Calculated properties

- magnesium aluminum sulfide (Mg2Al2S5) (P-3m1), at 300 kelvin: r²SCAN+rVV10 median phonon mean free path for heat conduction 30 nm, median v_g of heat-carrying phonons 3.3 km s⁻¹, median phonon lifetime (heat-carrying modes) 9.1 ps
- barium lanthanum silver sulfide (Ba2LaAg5S6) (C2/m), V_La, Δμ at the growth limit of lowest defect ΔH_f: r²SCAN with HSE06 band edges (remark: further charges may be stable) defect formation energy of the +1 charge state for E_F at the valence band edge 1.91 eV, defect formation energy of the 0 charge state for E_F at the valence band edge 2.77 eV, defect formation energy of the -1 charge state for E_F at the valence band edge 3.09 eV, defect formation energy of the -3 charge state for E_F at the valence band edge 4.11 eV
- Ba8Sb5I (I-4), 121Sb Mössbauer spectrum: r²SCAN+rVV10 mean IS (vs. InSb) 1.17 mm/s
- yellow indium(I) chloride: rev-vdW-DF2 atomic volume 29.1 Å³ per atom; vs observed: volume 29.56 Å³/atom (diffraction)
- SbAsTe3(201) (C2/m), top layer Te, then Te and As, from the bulk band edges: HSE06 hybrid DFT surface electron affinity (EA) 4.38 eV
- a-(Al2O3)0.606(Ta2O5)0.229(TiO2)0.165: r²SCAN+rVV10 (remark: a learned potential made the glass) mass density (ρ) 4.883 g/cm³, Young's modulus (Y) 140.600 GPa, mean number of nearest neighbours around a cation 5.028, mean bond length ⟨d⟩ 1.875 angstrom, E_form -3.159 eV atom⁻¹
- CsSb (P212121): r²SCAN+rVV10 dE_g/dP 35.0 meV/GPa, calculated hydrostatic deformation potential of the gap (dE_g/dlnV) -0.49 eV, calculated hydrostatic deformation potential of the lowest direct gap (dE/d ln V) -0.49 eV, bulk modulus under hydrostatic loading 14.0 GPa
- NiMn5(PO4)6 (R3): r²SCAN+U Pugh ratio (K/G) 1.58, speed of longitudinal sound waves 7.23 km s⁻¹, speed of sound (transverse waves) 4.24 km s⁻¹, mean sound speed 4.70 km s⁻¹, Θ_D 616 K, minimal lattice thermal conductivity (k_min) 1.7 W/(m K)